First-principles data

compound & space group & system & lab value & functional & volume per atom [Å³/atom] \\
\hline
Mg2Ag3 & Fdd2 & - & - & r2SCAN & 17.9 \\
HfTaNi6 & P-6m2 & - & - & MS1 & 12.1 \\
BaMgCr2O8 & P-3m1 & - & - & r2SCAN & 15.4 \\
In4AlPBi4 & I-4m2 & - & - & r2SCAN & 34.4 \\
ZrGaAl$_{2}$ & I4/mmm & under 5 GPa & - & r2SCAN & 16.7 \\
rhombohedral Sb2Te3 & R-3m & - & volume = 31.97 Å³/atom (302 K, diffraction) & r2SCAN+rVV10 & 32.8 \\
NiPSe & P2$_{1}$3 & - & - & r2SCAN & 15.4 \\
Zr$_{3}$PbO$_{8}$ & C222 & - & - & r2SCAN & 14.8 \\
LiCuNpTe$_{3}$ & Pmma & - & - & r2SCAN+rVV10 & 27.8 \\
In$_{2}$AlSe$_{4}$ & I-42m & - & - & r2SCAN+rVV10 & 28.3 \\
Mn$_{2}$Co$_{3}$Au$_{3}$ & Pmmm & - & - & SOGGA11 & 14.4 \\
TiTa2V3N6 & P3m1 & - & - & PET-OMat-S (machine-learned potential) & 9.6 \\